{"formula": "Y6PdAu5 intermetallic", "sg": "Cmmm, no. 65", "xc": "r2SCAN meta-GGA", "plasma frequency [eV]": 4.92, "rms Fermi velocity [×10⁵ m/s]": 6.23, "resistivity times mean free path [×10⁻¹⁶ Ω m²]": 13.4, "lowest plasma frequency [eV]": 4.69, "highest plasma frequency [eV]": 5.20, "resistivity times mean free path along best axis [×10⁻¹⁶ Ω m²]": 12.3}
{"formula": "Zr2FeCo3 intermetallic", "sg": "P63/mmc, no. 194", "xc": "r2SCAN meta-GGA", "field gradient Vzz (Zr) [×10²¹ V/m²]": 2.31, "field gradient's asymmetry (Zr)": 0.06, "quadrupole coupling size (Zr) [MHz]": 9.82, "highest NQR line (Zr) [MHz]": 2.94, "field gradient Vzz (Fe) [×10²¹ V/m²]": -3.54, "field gradient's asymmetry (Fe)": 0.24}
{"formula": "LiLaIn2Br6", "sg": "P21/c", "xc": "r2SCAN+rVV10", "nearest neighbours (Li–Br) [Å]": 2.72, "nearest neighbours (La–Br) [Å]": 2.93, "nearest neighbours (In–Br) [Å]": 3.21}
{"formula": "calcium lanthanum cerium nitride Ca3La7Ce3N13", "sg": "Cm, no. 8", "xc": "HSE06 hybrid DFT", "theoretical band gap [eV]": 1.49}
{"formula": "Sr3SnBr4F4", "sg": "P4mm", "xc": "r2SCAN meta-GGA", "mean electron mass [electron masses]": 0.81}
{"formula": "zirconium titanium indium nitride Zr2TiInN", "sg": "P4/mmm, no. 123", "case": "(001) surface, terminated by Zr2N over TiIn", "xc": "r2SCAN meta-GGA", "work function [eV]": 3.38}
{"formula": "Sr4PtAs2", "sg": "I-42d", "case": "temperature: 600, bands: hse06, carriers: electrons, doping: 19", "xc": "strained cells' stresses (r2SCAN)", "longitudinal modulus, as AMSET was given it [GPa]": 71}
{"formula": "BaGa2Si2O8", "sg": "C2/c, no. 15", "experiment": "volume 14.66 Å³/atom (diffraction)", "xc": "r2SCAN meta-GGA", "volume [Å³ per atom]": 14.8}
{"formula": "La2SbO5F", "sg": "P21/c, no. 14", "xc": "r2SCAN meta-GGA", "electron density of states mass [m_e]": 1.0, "effective density of conduction states at 300 K [per cm³]": 2.6e+19, "distance to the next conduction band [eV]": 0.12, "hole mass [m_e]": 6.1, "hole density of states mass [m_e]": 8.6, "effective density of valence states at 300 K [per cm³]": 6.3e+20}
{"formula": "Cs3Pu3SbSe8", "sg": "R-3m, no. 166", "xc": "r2SCAN+rVV10", "magnetisation [T]": 0.31, "spin polarisation at Fermi level [%]": 100}
{"formula": "titanium ruthenium nickel arsenide Ti2RuNiAs2", "sg": "I-42d, no. 122", "xc": "r2SCAN meta-GGA", "volume [Å³ per atom]": 15.8}
{"formula": "C12H8O2S", "sg": "P21", "xc": "HSE06 hybrid DFT", "theoretical band gap [eV]": 4.03}
{"formula": "lutetium cobalt copper oxide Lu2CoCuO6", "sg": "R-3, no. 148", "xc": "v2-sregTM", "net moment [μB per atom]": 0.20}
{"formula": "TiN(100)/BaTe2(101)", "xc": "r2SCAN+rVV10 with HSE06 band edges", "remark": "this method failed a lab check: a barrier's change between two metals on one substrate", "electron barrier [eV]": 0.988, "hole barrier [eV]": 0.0914}
{"formula": "Cs2NaRhH6", "sg": "P-3m1", "xc": "r2SCAN + spin-orbit coupling", "r2SCAN gap with the coupling [eV]": 3.17}
{"formula": "CsAcTeSe", "sg": "R3m", "case": "+0.5% uniaxial strain along [11-20]", "xc": "HISS", "theoretical smallest direct gap [eV]": 3.302}
{"formula": "Nd(IO3)3", "sg": "P21/c, no. 14", "case": "H_i center", "xc": "HSE06 hybrid DFT", "remark": "4f levels left out", "transition level above valence band (+1/-1) [eV]": 3.22, "transition level below conduction band (+1/-1) [eV]": 1.68}
{"formula": "strontium platinum aluminum arsenide Sr2Pt7AlAs3", "sg": "I-4m2, no. 119", "xc": "r2SCAN meta-GGA", "energy of formation [eV per atom]": -0.85}
{"formula": "PdAgZn intermetallic", "sg": "I4mm, no. 107", "xc": "HSE12s", "remark": "doubtful: it relaxed to a cell whose proportions differ from the given one's by over 8%", "lowest optical phonon at the zone centre (negative if imaginary) [cm⁻¹]": 113.2}
{"formula": "Na2Mo2O5(SeO3)2", "sg": "C2/c, no. 15", "xc": "r2SCAN meta-GGA", "energy of formation [eV per atom]": -1.70}
{"formula": "magnesium aluminum gallium sulfide Mg2AlGaS5", "sg": "C2/m, no. 12", "xc": "TM", "remark": "doubtful: it includes the strain energy of another functional's geometry", "energy of formation [eV per atom]": -1.21}
{"formula": "sodium niobium sulfide NaNbS2", "sg": "P-6m2, no. 187", "case": "-3% biaxial strain in the (0001) plane", "experiment": "unstrained NaNbS2 (P63/mmc): volume 17.81 Å³/atom (diffraction)", "xc": "r2SCAN meta-GGA", "volume [Å³ per atom]": 17.2}
{"formula": "sodium silver germanide Na3AgGe", "sg": "Cmcm, no. 63", "xc": "r2SCAN meta-GGA", "states at the Fermi level per eV per atom of its element (Ag 4d)": 0.018, "states at the Fermi level per eV per atom of its element (Ge 4s)": 0.007, "states at the Fermi level per eV per atom of its element (Ge 4p)": 0.28}
{"formula": "praseodymium cobalt boride PrCo4B4", "sg": "P42/n, no. 86", "xc": "r2SCAN meta-GGA", "remark": "4f moments left out", "log moment slope with log volume": 9.03}